Computed values

According to r2SCAN, BaAl₂ (No. 141) has a formation energy per atom of -0.20 eV/atom.
According to r2SCAN+U, RbNiAuF₆ (No. 82) has a formation energy per atom of -1.93 eV/atom.
At the r2SCAN level, Ba₄Cd₅Bi₈ (No. 12) (non-spin-polarized) shows a formation energy per atom of -0.58 eV/atom.
According to r2SCAN, Sr2AsF (R-3m) has a formation energy per atom of -2.22 eV/atom.
According to r2SCAN+rVV10, Pb₂InSe₂Cl (No. 156) has a formation energy per atom of -0.75 eV/atom.
At the r2SCAN level, SrTiN2 (P4/nmm) shows a formation energy per atom of -1.62 eV/atom.
According to rev-vdW-DF2, PbSnI₄ (No. 10) has a formation energy per atom of -0.58 eV/atom.
According to PET-OMat-S (machine-learned potential), TiCoIr₂ (No. 99) has a formation energy per atom of -0.22 eV/atom.
At the r2SCAN+rVV10 level, Ag₂SnTe₂ (No. 13) shows a formation energy per atom of -0.14 eV/atom.
At the r2SCAN level, RbTaMoO₆ (No. 5) shows a formation energy per atom of -2.58 eV/atom.
At the r2SCAN level, HoZn₃ (No. 63) (non-spin-polarized) shows a formation energy per atom of -0.35 eV/atom.
At the r2SCAN level, BeSi₂P₂ (No. 141) shows a formation energy per atom of -0.31 eV/atom.
According to r2SCAN, Rh₃TlPbS₂ (No. 166) has a formation energy per atom of -0.44 eV/atom.
At the r2SCAN level, CaTiN2 (P4/nmm) shows a formation energy per atom of -1.62 eV/atom.
According to r2SCAN+rVV10, BrF (No. 62) has a formation energy per atom of -0.47 eV/atom.
At the rev-vdW-DF2 level, an atomically thin sheet of ordered GeS₀.₂₅Se₀.₇₅ (No. 26) (1L) shows a formation energy per atom of -0.16 eV/atom.
At the PBE+D3(BJ) level, ordered GaTe₀.₂₅Se₀.₅S₀.₂₅ (No. 156) (P3m1 ordered phase, 0% dissimilar pairs) shows a formation energy per atom of -0.51 eV/atom.
At the r2SCAN level, Nb₃V₂GeSi₂ (No. 63) shows a formation energy per atom of -0.64 eV/atom.
At the r2SCAN level, KTaSe3 (P21) shows a formation energy per atom of -1.11 eV/atom.
At the PBE level, B2 YIn shows a formation energy per atom of -0.51 eV/atom.
According to PBE, HfTiO4 (P4/nbm) (started as P4/nbm) has a formation energy per atom of -3.28 eV/atom. Experimentally, HfTiO4 (orthorhombic alpha-PbO2 type, disordered, Pbcn) has a formation enthalpy of -2034 kJ/mol (powder, 298 K, oxide-melt solution calorimetry with tabulated oxide enthalpies).
At the r2SCAN+rVV10 level, GaB₂F₇ (No. 1) shows a formation energy per atom of -2.79 eV/atom.
According to r2SCAN, ordered Hf₀.₅Zr₀.₅O₂ (No. 115) has a formation energy per atom of -3.73 eV/atom.
According to PBEsol, VWN₂ (No. 44) has a formation energy per atom of -0.93 eV/atom.